Calculated properties

According to r2SCAN meta-GGA, orthorhombic AlGdMgTe4 (#23) has a density ρ of 5.31 g/cm^3, an energy relative to the most stable decomposition products of 128 meV/atom and a cohesive energy of 3.60 eV per atom.
According to r2SCAN, for the best-conducting or the mean polarisation, SrHg2Sn2 (C2/m) has an energy ħω_pl of the lowest plasma resonance (highest-conductivity or mean polarisation) of 10.85 eV.
According to r2SCAN meta-GGA, tetragonal HfOs3Ti2 (#123) has a net magnetic moment μ of 0.00 μB per atom.
According to r2SCAN meta-GGA, trigonal calcium magnesium nitride (#164) has an electron effective mass m* of 0.25 m_e.
At the HSE06 hybrid DFT level, rhombohedral Ba2NiO6Ti (#166) shows a calculated E_gap of 3.26 eV.
According to HSE06 hybrid DFT, Y2SiIBr (P3m1) has a calculated Eg (direct) of 0.87 eV.
According to r2SCAN+rVV10, rhombohedral P2S6Sn (#146) has a mean atomic volume of 22.6 Å³ per atom.
At the PBEsol+D3 level, trigonal ordered Mg0.5Zn0.5O (#156) (+1.5% uniaxial strain along [0001]) shows a mean atomic volume of 11.9 Å³ per atom.
At the DFT-LDA level, CaGeN2 (I-42d) shows a net magnetic moment μ of 0.00 μB per atom.
According to HSE06 hybrid DFT, cubic monocalcium aluminate (#227) has a calculated Eg (direct) of 6.29 eV.
According to r2SCAN meta-GGA, SrSiOS2 (P212121) has a mean atomic volume of 21.0 Å³ per atom.
At the PBE+D3 level, cubic perovskite cesium cadmium fluoride shows a mean atomic volume of 18.9 Å³ per atom.
At the r2SCAN meta-GGA level, tetragonal C2HfNb (#123) shows a ΘD (elastic) of 649.7 K.
In the lab, ZrN (Fm-3m) shows a formation enthalpy of -87 kcal/mol (298 K). According to HSE06 hybrid DFT, rock-salt zirconium mononitride (#225) has a formation energy from the elements of -1.85 eV per atom.
At the GGA-PBE level, WNbC2 (Imm2) shows a formation energy from the elements of -0.21 eV per atom.
At the r2SCAN meta-GGA level, tetragonal Ba2Po5Te (#123) shows an optical transmission window width above the lowest-energy plasmon of 0.14 eV, a width of the hyperbolic energy window of 0.00 eV, a C* (CIE L*C*h) of 32, a lightness L* of 90, a color coordinate a* of -4 and a b* of 31.
According to GGA-PBEsol, tetragonal ordered PbSe0.5S0.5 (#123) has a mean atomic volume of 27.2 Å³ per atom.
At the r2SCAN+rVV10 level, rhombohedral lead metastannate (#148) shows a modulus of rigidity (G) of 28 GPa and a Young's modulus of 71 GPa.
According to r2SCAN+rVV10, MnFeGe (P4/nmm) has a max. atomic moment of 3.21 μB, a spontaneous magnetization of 1.57 T, an abs((N_↑ − N_↓)/(N_↑ + N_↓)) at EF of 13 % and an energy change from FM to the most stable non-FM ordering of 23 meV per magnetic atom.
In experiments on ZnTe (P63mc) at ambient pressure, the volume is 27.59 Å³/atom (diffraction). At the bond-order (force field) level, hexagonal zinc telluride (#186) (at 4.5 GPa) shows a mean atomic volume of 25.7 Å³ per atom.
Experimentally, unstrained CaP2Zn2 (P-3m1) has a volume of 19.31 Å³/atom (diffraction). At the PET-OMat-S (machine-learned potential) level, trigonal CaP2Zn2 (#164) (-3% uniaxial strain along [0001]) shows a mean atomic volume of 19.0 Å³ per atom.
According to rev-vdW-DF2, a free-standing 2D crystal of monoclinic Ge2Se3Sn2Te (#6) (2 layers) has a cleavage energy Ecl of 0.50 J m-2.
At the GGA-PBEsol level, half-Heusler MgNiSb (wavelength: 633, thickness: 200) shows a plasma energy (minimum over polarisation directions) of 5.90 eV, a reflectance R at λ = 633 nm of 32 %, a Q_LSP (−ε′/ε″) at 633 nm of 0.00, a lightness L* of 57, a color coordinate a* of 12 and a b* of -28.
According to derived from a calculation of masses (PBEsol's bands fitted to HSE06's, without spin-orbit coupling), orthorhombic BeSb2Sr2 (#72) has a limited electron density-of-states effective mass (HSE06) of 0.76 m_e.